CsVH₂Br₈ (P1̄) | r2SCAN+rVV10 | energy above the convex hull: 38 meV per atom | E_coh: 2.67 eV atom⁻¹ | density: 4.14 g/cc
LiIr (P6̄m2) | r2SCAN | cell volume per atom: 13.3 Å3/atom [experimental value: volume 13.36 Å³/atom (diffraction)]
Y₄SbAs₂Se (P2/m) | r2SCAN+rVV10 | electronic DOS at the Fermi energy: 0.22 per eV per atom
In₄Ga₃N₂As₅ (R3m) | r2SCAN | lattice parameter along the a axis: 3.971 Å | unit-cell edge length c: 68.61 Å | density: 5.694 g/cc | mean NN distance: 2.360 Å